Computed values

Q: What does r²SCAN+rVV10 give for Sb2Te2Se (P-3m1)?
A: The volume is 31.4 Å³/atom.
In the lab, Sb2Te2Se (R-3m) shows a volume of 30.32 Å³/atom (302 K, diffraction).

Q: What does r²SCAN give for Rh2GaSi (P4/mmm)?
A: The interband ε2 (3 eV) is 13 and the interband ε2 (5 eV) is 8.0.

Q: What does PET-OMat-S (machine-learned potential) give for Na2InBiBr6 (R3)?
A: The volume is 35.5 Å³/atom.

Task: estimate the r²SCAN+SOC result for Fr2BaPbF6 (R3) (remark: doubtful).
Answer: hole mass (harmonic mean over directions) 1.195 m_e

Q: What does r²SCAN+rVV10 give for AlTe (aluminium monotelluride) (P63/mmc)?
A: The energy above hull is 2 meV/atom, the cohesive energy is 3.56 eV/atom, the density is 4.09 g/cm³ and the formation energy with spin-orbit coupling is -0.431 eV/atom.

Q: What does r²SCAN give for AgSn (Cmcm)?
A: The plasma frequency is 7.49 eV, the rms Fermi velocity is 11.7 ×10⁵ m/s, the resistivity times mean free path is 10.6 ×10⁻¹⁶ Ω m², the lowest plasma frequency is 7.17 eV, the highest plasma frequency is 8.01 eV and the resistivity times mean free path along best axis is 9.57 ×10⁻¹⁶ Ω m².

Task: estimate the PET-OMAD-S (machine-learned potential) result for CaHgO2 (P63/mmc).
Answer: lowest optical phonon at the zone centre (negative if imaginary) 52.18 cm⁻¹, mean lattice thermal conductivity at 300 K 12.46 W/(m K), lattice thermal conductivity across the c axis at 300 K 11.48 W/(m K), lattice thermal conductivity along the c axis at 300 K 14.42 W/(m K) and mean lattice thermal conductivity at 300 K with a single isotope of each element 12.69 W/(m K)

Task: estimate the r²SCAN + SOC result for holes in half-Heusler TmNiSb (remark: The undoped crystal's own electrons and holes change the coefficient by 10 μV/K or more up to 10¹⁹ per cm³ at 600 K and up to 10²⁰ at 900 K, and the second set's often at heavier doping and lower temperature too. Those values hang on the gap, and on giving electrons and holes the same relaxation time. In the DFT code and without spin-orbit coupling, HSE06 gives these bands a gap of 0.41 eV).
Answer: Seebeck coefficient at 900 K (doping 1e+18 per cm³) 38 μV/K, Seebeck coefficient at 900 K (doping 1e+19 per cm³) 96 μV/K, Seebeck coefficient at 900 K (doping 1e+20 per cm³) 216 μV/K and Seebeck coefficient at 900 K (doping 1e+21 per cm³) 90 μV/K

Q: What does HSE06 give for interstitial Fe in ZnTe (F-43m)?
A: The emission width at 300 K (electron capture at charge +2) is 0.22 eV.

Q: What does r²SCAN+rVV10 give for CsEu2I5 (P21/c)?
A: The elastic constant (C46) is 0.1 GPa.

Q: What does WC give for the point defect Nb_Cd in CdTe (cadmium(II) telluride) (12.5% Nb)?
A: The computed widest gap near the Fermi level is 0.600 eV and the computed gap between filled and empty levels is 0.000 eV.
When undoped CdTe (cubic, F-43m) is measured, the band gap is 1.44 eV (direct).

Q: What does r²SCAN+U give for Tl2PbNi2O6 (C2/m)?
A: The plasma frequency is 2.08 eV, the rms Fermi velocity is 2.89 ×10⁵ m/s, the resistivity times mean free path is 36.8 ×10⁻¹⁶ Ω m², the lowest plasma frequency is 1.47 eV, the highest plasma frequency is 2.81 eV and the resistivity times mean free path along best axis is 21.8 ×10⁻¹⁶ Ω m².

Task: estimate the r²SCAN result for Cr3RuN (Pm-3m).
Answer: wavelength (dip in reflectance) 410 nm and reflectance (dip in reflectance) 50 %

Task: estimate the r²SCAN result for InSiO3 (P-31m).
Answer: energy of formation -2.14 eV/atom

Q: What does r²SCAN give for the neutral point defect V_Ge in Ge5Si11 (P1) (site 1a at 0.49 0.43 0.69, Ge-rich)?
A: The unrelaxed formation energy is 3.86 eV and the change of net moment is 0.0 μB.

Q: What does r²SCAN give for Re20Zn3Al7 (P4/mmm)?
A: The net moment is 0.00 μB/atom.

Task: estimate the r²SCAN+rVV10 result for Fr2PdTe2 (Immm).
Answer: electrons per atom (filled shells, Pd 4d) 9.3, band centre from the valence band top (filled shells, Pd 4d) -2.33 eV, electrons per atom (filled shells, Te 5s) 1.8, band centre from the valence band top (filled shells, Te 5s) -10.67 eV, electrons per atom (filled shells, Te 5p) 4.8 and band centre from the valence band top (filled shells, Te 5p) -1.94 eV

Q: What does the study of a defect in HSE06 (with r²SCAN's lattice and size correction) give for the point defect Co_Si in Ca3Si2P4 (P21/c)?
A: The defect's acceptor level by HSE06, above the valence-band top is 0.31 eV and the defect's deepest level by HSE06, from the nearer band edge is 0.33 eV.

Task: estimate the GW (G0W0@r²SCAN) result for rhombohedral lanthanum aluminum oxide.
Answer: computed band gap 6.05 eV
When it is measured, the band gap is 5.6 eV (single crystal, optical measurement).

Q: What does r²SCAN give for LaAuSb2 (P4/nmm)?
A: The energy of formation is -0.86 eV/atom.

Q: What does HSE06 give for Cs3DyF6 (C2/m) (remark: 4f levels left out)?
A: The computed band gap is 8.12 eV.

Task: estimate the r²SCAN result for Pd5Cu5Au2 (C2/m).
Answer: mean Bader charge (Pd) -0.16 e, mean Bader charge (Cu) 0.30 e and mean Bader charge (Au) -0.35 e

Task: estimate the r²SCAN result for UCu5Sn (P63/mmc).
Answer: net moment 0.00 μB/atom

Task: estimate the r²SCAN+U result for Ba3MnHf2O9 (P-3m1).
Answer: isochoric specific heat at 298 K 0.316 J/(g K)

Task: estimate the rev-vdW-DF2 result for Mg2Pd6B (Fm-3m) (+3% uniaxial strain along [110]).
Answer: density of states within about 0.2 eV of the Fermi level 0.329 states/eV per atom

Q: What does r²SCAN give for the 121Sb Mössbauer spectrum of MgPd3Sb2 (C2/m)?
A: The mean isomer shift against InSb is -0.02 mm/s.

Q: What does r²SCAN+rVV10 with HSE06 band edges give for P63/mmc WS2(0001) on R3m MoS2(0001)?
A: The valence offset (film less substrate) is 0.233 eV and the conduction offset (film less substrate) is 0.326 eV.

Task: estimate the r²SCAN + SOC result for holes in Zn4B6O12Se (I-43m).
Answer: highest power factor over relaxation time (300 K) 16 ×10¹⁰ W/(m K² s), highest power factor over relaxation time (600 K) 21 ×10¹⁰ W/(m K² s) and highest power factor over relaxation time (900 K) 22 ×10¹⁰ W/(m K² s)

Task: estimate the r²SCAN result for double perovskite NaNd2IrO6 (at 600 K).
Answer: lattice thermal conductivity within one 100 nm grain (a) 1.4 W/(m K), lattice thermal conductivity within one 100 nm grain (b) 1.6 W/(m K) and lattice thermal conductivity within one 100 nm grain (c) 1.4 W/(m K)

Q: What does r²SCAN+rVV10 give for P63/mmc Sc2O2S(0001) covered by R-3m BaNiF6(11-20)?
A: The work of separation is 0.64 J/m², the shortest distance across is 2.06 Å and the interface dipole is 1.20 eV.

Q: What does r²SCAN give for Ba3MgSi2O8 (P-3)?
A: The net moment is 0.00 μB/atom.

Task: estimate the LDA result for a (0 1 0) slab of InBi (indium monobismuthide) (Pmmn) (16.9 Å film).
Answer: density of states within about 0.2 eV of the Fermi level 0.462 states/eV per atom